Calculations on rock-salt PbSe(100) surface (top layer PbSe, then PbSe, from the bulk band edges) with HSE06 yield a surface EA of 3.76 eV. Experimentally, PbSe (Fm-3m) has a surface electron affinity of 4.2 eV.
With LDA, we obtain for a neutral O interstitial in LiSr2AgO4 (P4/mmm) (32-atom cell, from the pure elements) (remark: doubtful: it includes the strain energy of another functional's geometry) a defect formation enthalpy ΔHf of 0.15 eV.
Calculations on rhombohedral CrCl3 with rev-vdW-DF2 yield a largest local spin magnetic moment μ_spin of 2.842 Bohr magnetons. Experiment gives it an ordered moment of 2.86 μB (for Cr, at 5.5 K, by neutron diffraction, on a single crystal).
Calculations on MnPd9Bi2 (P4/mmm) with r2SCAN yield a logarithmic volume derivative of the magnetic moment of 0.12 and a modulus of hydrostatic compression of 148 GPa.
With r2SCAN, we obtain for Heusler Co2TiGe (remark: without LO-TO splitting) a highest phonon wavenumber at q = 0 (without LO–TO splitting) of 267 cm⁻¹.
Calculations on ScZr2Co2 (P4/mbm) with r2SCAN yield a ⟨μ_spin(Co)⟩ including induced moments of 0.80 Bohr magnetons.
With PBEsol+SOC, we obtain for FePd6Ni (P4/mmm) an average DOS within approximately ±0.2 eV of the Fermi level of 1.271 states/eV per atom, a largest local spin magnetic moment μ_spin of 3.212 Bohr magnetons and a maximum absolute site-resolved orbital moment m_orb of 0.105 Bohr magnetons.
Calculations on SrIr5Zn7 (Imm2) with r2SCAN yield an imaginary part of the interband dielectric function at 0.5 eV of 88, an imaginary part of the interband dielectric function at 0.75 eV of 67, an imaginary part of the interband dielectric function at 1 eV of 43, an imaginary part of the interband dielectric function at 1.25 eV of 30, an imaginary part of the interband dielectric function at 1.5 eV of 26 and an imaginary part of the interband dielectric function at 2 eV of 21.
With LDA, we obtain for CuAu-ordered CuAlSe2 (-1.6% uniaxial strain along [110]) a lowest ω_opt(Γ) (< 0 if imaginary) of 55.30 cm⁻¹.
With OFR2, we obtain for Au2InSn (Pmmn) (started as Pmmn) an average DOS within approximately ±0.2 eV of the Fermi level of 0.318 states/eV per atom.
With r2SCAN, we obtain for the (111) surface of TiMoAl6 (P4/mmm) a work function φ of 4.26 eV.
With N12, we obtain for stannite Cu2HgSnS4 a cell volume per atom of 21.0 Å3/atom.
Calculations on Ba3Ni2O6 (I4/mmm) with r2SCAN+U (remark: metallic, and in good metals electrons carry most of the heat) yield a bulk/shear modulus ratio of 2.07, a longitudinal speed of sound of 5.08 km/s, a transverse acoustic velocity of 2.75 km/s, an average sound speed v_avg of 3.07 km/s, a θ_Debye of 369 K and a minimum phonon thermal conductivity of 0.96 W/mK.
With r2SCAN, we obtain for LaIrGe2 (Cmcm) a ⟨q_Bader⟩(La) of 1.59 e, a ⟨q_Bader⟩(Ir) of -1.27 e and a ⟨q_Bader⟩(Ge) of -0.16 e.
With r2SCAN, we obtain for Y7Al2Te2 (Imm2) a bulk modulus B of 58 GPa.
Calculations on NbSi2C3 (P6_3mc) with MACE-MPA-0 (machine-learned potential) (remark: without LO-TO splitting) yield a highest phonon wavenumber at q = 0 (without LO–TO splitting) of 703 cm⁻¹.